Simulation summary

Crystal, Symmetry, Functional, Result, measured
Mn2TaGa, P4/mmm, r2SCAN meta-GGA, shear modulus 70 GPa; Young's modulus 180 GPa, -
As2CaCu2, P4/nmm, r2SCAN meta-GGA, shear modulus 35.1 GPa; Young's modulus 92.9 GPa; Poisson ratio 0.32; density 5.99 g/cm³; hydrostatic bulk modulus 88.2 GPa; universal anisotropy index 0.18, -
Mo2Si2V, P4/mbm, r2SCAN meta-GGA, shear modulus 115 GPa; Young's modulus 292 GPa, -
Mg3O6W, R3, r2SCAN+rVV10, shear modulus 87 GPa; Young's modulus 221 GPa, -
AlH3Ti3, Pm-3n, r2SCAN meta-GGA, shear modulus 66 GPa; Young's modulus 170 GPa, -
Y2ZrInN, P4/mmm, r2SCAN meta-GGA, shear modulus 66.5 GPa; Young's modulus 164 GPa; Poisson ratio 0.23; density 6.31 g/cm³; hydrostatic bulk modulus 101 GPa; universal anisotropy index 0.12, -
Ce2Ni5B4, C2/m, r2SCAN meta-GGA, shear modulus 68.2 GPa; Young's modulus 177 GPa; Poisson ratio 0.30; density 7.64 g/cm³; hydrostatic bulk modulus 142 GPa; universal anisotropy index 0.99, -
Co5PSi9, R3m, r2SCAN meta-GGA, shear modulus 70 GPa; Young's modulus 186 GPa, -
AgS6Ta3, P321, r2SCAN+rVV10, shear modulus 26 GPa; Young's modulus 69 GPa, -
BaPd2Sb, Pmmn, r2SCAN+rVV10, shear modulus 19.9 GPa; Young's modulus 53.4 GPa; Poisson ratio 0.34; density 7.76 g/cm³; hydrostatic bulk modulus 56.0 GPa; universal anisotropy index 1.3, -
P2Sr3, Ia-3, r2SCAN+rVV10, shear modulus 14.5 GPa; Young's modulus 38.4 GPa; Poisson ratio 0.32; density 3.02 g/cm³; hydrostatic bulk modulus 35.6 GPa; universal anisotropy index 0.14, P2Sr3 (phase not stated): density 2.68 g/cm³
Ir3PdSn4, P2/m, r2SCAN meta-GGA, shear modulus 54.2 GPa; Young's modulus 146 GPa; Poisson ratio 0.34; density 12.3 g/cm³; hydrostatic bulk modulus 154 GPa; universal anisotropy index 1.7, -
PtRh2Ti3, Cmmm, r2SCAN meta-GGA, shear modulus 72.0 GPa; Young's modulus 194 GPa; Poisson ratio 0.34; density 10.1 g/cm³; hydrostatic bulk modulus 206 GPa; universal anisotropy index 0.39, -
ordered Hf0.5Ti1.5N, Amm2, r2SCAN meta-GGA, shear modulus 112 GPa; Young's modulus 285 GPa; Poisson ratio 0.27; density 7.42 g/cm³; hydrostatic bulk modulus 209 GPa, -
Ba6Sb2AsN, P21/c, r2SCAN+rVV10, shear modulus 13.4 GPa; Young's modulus 35.5 GPa; Poisson ratio 0.32; density 5.02 g/cm³; hydrostatic bulk modulus 32.9 GPa; universal anisotropy index 0.68, -
B3BaCsO6, P321, r2SCAN meta-GGA, shear modulus 15.7 GPa; Young's modulus 41.7 GPa; Poisson ratio 0.33; density 3.88 g/cm³; hydrostatic bulk modulus 36.6 GPa; universal anisotropy index 2.8, -
C11H7N5, Cc, r2SCAN+rVV10, shear modulus 4.5 GPa; Young's modulus 12.2 GPa; Poisson ratio 0.35; density 1.51 g/cm³; hydrostatic bulk modulus 12.8 GPa; universal anisotropy index 3.5, -
half-Heusler PtSbSc, -, r2SCAN meta-GGA, shear modulus 60 GPa; Young's modulus 156 GPa, -
Ba3PtSr, C2/m, r2SCAN+rVV10, shear modulus 5.3 GPa; Young's modulus 13.9 GPa; Poisson ratio 0.31; density 4.54 g/cm³; hydrostatic bulk modulus 11.9 GPa; universal anisotropy index 6.1, -
PtSe2TeY4, P2/m, r2SCAN+rVV10, shear modulus 36.7 GPa; Young's modulus 93.7 GPa; Poisson ratio 0.28; density 6.82 g/cm³; hydrostatic bulk modulus 69.8 GPa; universal anisotropy index 1.2, -
Ag2V2O7, C2/m, r2SCAN meta-GGA, shear modulus 21.8 GPa; Young's modulus 56.8 GPa; Poisson ratio 0.30; density 4.41 g/cm³; hydrostatic bulk modulus 29.4 GPa; universal anisotropy index 6.8, -
Hf2Mn3Mo, R-3m, r2SCAN meta-GGA, shear modulus 81.1 GPa; Young's modulus 207 GPa; Poisson ratio 0.28; density 11 g/cm³; hydrostatic bulk modulus 153 GPa; universal anisotropy index 0.20, -
P3Sc2Ti, C2/m, r2SCAN meta-GGA, shear modulus 76.9 GPa; Young's modulus 189 GPa; Poisson ratio 0.23; density 3.64 g/cm³; hydrostatic bulk modulus 115 GPa; universal anisotropy index 0.45, -
kieserite-type CoSO4·H2O, -, r2SCAN+U, shear modulus 28.8 GPa; Young's modulus 74.6 GPa; Poisson ratio 0.30; density 3.24 g/cm³; hydrostatic bulk modulus 55.9 GPa; universal anisotropy index 1.0, "density 3.13 g/cm³, bulk modulus 53 GPa (single crystal, 295 K, single-crystal XRD in a diamond anvil cell)"
Cr2Mn3O24P6V, P1, r2SCAN+U, shear modulus 49.6 GPa; Young's modulus 133 GPa; Poisson ratio 0.34; density 3.49 g/cm³; hydrostatic bulk modulus 138 GPa; universal anisotropy index 0.29, -
C21H13CdNO4, P-1, r2SCAN+rVV10, shear modulus 8.3 GPa; Young's modulus 22.0 GPa; Poisson ratio 0.33; density 1.86 g/cm³; hydrostatic bulk modulus 16.9 GPa; universal anisotropy index 4.4, -
Ba3Cu2Er2O10Pt, C2/m, r2SCAN meta-GGA, shear modulus 57.6 GPa; Young's modulus 149 GPa; Poisson ratio 0.29; density 7.99 g/cm³; hydrostatic bulk modulus 118 GPa; universal anisotropy index 0.38, -
Sr3HgO, Pm-3m, r2SCAN+rVV10, shear modulus 22 GPa; Young's modulus 57 GPa, -
Ga5Rh3, P-1, r2SCAN meta-GGA, shear modulus 62.5 GPa; Young's modulus 165 GPa; Poisson ratio 0.32; density 9.12 g/cm³; hydrostatic bulk modulus 152 GPa; universal anisotropy index 0.39, -
Ag5In, C2/m, r2SCAN meta-GGA, shear modulus 25.4 GPa; Young's modulus 70.2 GPa; Poisson ratio 0.38; density 10.1 g/cm³; hydrostatic bulk modulus 97.0 GPa; universal anisotropy index 2.2, -
O3RhSr2, Immm, r2SCAN meta-GGA, shear modulus 65.9 GPa; Young's modulus 166 GPa; Poisson ratio 0.26; density 6.02 g/cm³; hydrostatic bulk modulus 109 GPa; universal anisotropy index 0.82, -
Fe5Si3, Pbam, r2SCAN meta-GGA, shear modulus 64 GPa; Young's modulus 169 GPa, "Fe5Si3 (P63/mcm): Young's modulus 225 GPa (polycrystal, 273 K, flexural resonance)"